Values from experiment

Measurements on PtCu (L1_1 (rhombohedral, ordered), R-3m, hexagonal axes, Z = 3) yield a volume of the unit cell of 81.44 Å³.
Measurements on Ba2PdO2Cl2 (I4/mmm, 14 atoms per cell, 295 K, synchrotron powder XRD) yield a volume of the unit cell of 286.5 Å³.
By experiment, one obtains for KMgSb (P4/nmm, Z = 2) a volume of the unit cell of 189.9 Å³.
By experiment, one obtains for Nd3MnBi5 (P63/mcm, Z = 2, 193 K, X-ray diffraction) a volume of the unit cell of 505.5 Å³.
Measurements on Cu2PHO5 (Pnnm, 36 atoms per cell, 200 K, diffraction) yield a volume of the unit cell of 396.6 Å³.
By experiment, one obtains for Ti3SiC2 (P63/mmc, Z = 2) a volume of the unit cell of 144.2 Å³.
By experiment, one obtains for Pb (fcc, Fm-3m, 4 atoms per cell) a volume of the unit cell of 120.5 Å³.
Measurements on ReAl12 (WAl12 type, Im-3, 26 atoms per cell) yield a volume of the unit cell of 426.4 Å³.
Measurements on YbF3 (Pnma, 16 atoms per cell, diffraction) yield a volume of the unit cell of 186.9 Å³.
Measurements on MgH8C3N2O6 (P212121, Z = 4, 200 K, diffraction) yield a volume of the unit cell of 804.3 Å³.
By experiment, one obtains for BaSi2 (SrSi2 type, P4332, Z = 4) a volume of the unit cell of 302.8 Å³.
By experiment, one obtains for LaClO (P4/nmm, 6 atoms per cell, 293 K, diffraction) a volume of the unit cell of 116.8 Å³.
Measurements on Gd2AlCo2 (Immm, 10 atoms per cell, diffraction) yield a volume of the unit cell of 192.7 Å³.
Measurements on CdSe (cubic, F-43m, Z = 4) yield a volume of the unit cell of 224.9 Å³.
By experiment, one obtains for GaHO2 (Pnma, 16 atoms per cell, 303 K, diffraction) a volume of the unit cell of 131.4 Å³.
Measurements on CsSnI3 (Pnma, 20 atoms per cell, 300 K, diffraction) yield a volume of the unit cell of 871.8 Å³.
Measurements on FeSb2 (Pnnm, 6 atoms per cell, 300 K, synchrotron powder diffraction) yield a volume of the unit cell of 121.7 Å³.
By experiment, one obtains for AgH8C6IN2 (P-1, 36 atoms per cell, 293 K, diffraction) a volume of the unit cell of 441.8 Å³.
By experiment, one obtains for Pb3SeO5 (Cmc21, Z = 4, 296 K, diffraction) a volume of the unit cell of 647.7 Å³.
Measurements on DyFeSi (PbFCl type, P4/nmm, Z = 2) yield a volume of the unit cell of 105.8 Å³.
Measurements on Rb2HgO2 (I4/mmm, Z = 2, diffraction) yield a volume of the unit cell of 243.9 Å³.
Measurements on CsF (NaCl structure, Fm-3m, Z = 4, 293 K) yield a volume of the unit cell of 218.2 Å³.
By experiment, one obtains for CaFe2O4 (orthorhombic CaFe2O4 type, Pnma, Z = 4, Pnma setting, diffraction) a volume of the unit cell of 297.7 Å³.
By experiment, one obtains for Zr3Ni3Sb4 (I-43d, 40 atoms per cell, Guinier powder X-ray diffraction) a volume of the unit cell of 745.2 Å³.
By experiment, one obtains for LaCd (CsCl type (B2), Pm-3m, Z = 1) a volume of the unit cell of 59.78 Å³.
By experiment, one obtains for Na4Th(MoO4)4 (tetragonal scheelite superstructure, I41/a, 100 atoms per cell) a volume of the unit cell of 1549 Å³.
By experiment, one obtains for SiC (α, hexagonal, P63mc, 12 atoms per cell) a volume of the unit cell of 123.2 Å³.
Measurements on Li2CuSn (F-43m, Z = 4, diffraction) yield a volume of the unit cell of 247.9 Å³.
By experiment, one obtains for NaZn2P2HO8 (P-1, Z = 2, 297 K, diffraction) a volume of the unit cell of 361.2 Å³.
By experiment, one obtains for Tb5C2Br9 (P21/c, 64 atoms per cell, 293 K, diffraction) a volume of the unit cell of 1834 Å³.
Measurements on TaSe2 (P-3m1, Z = 1, powder XRD) yield a volume of the unit cell of 65.64 Å³.
Measurements on CuCl (P63mc, Z = 2, diffraction) yield a volume of the unit cell of 85 Å³.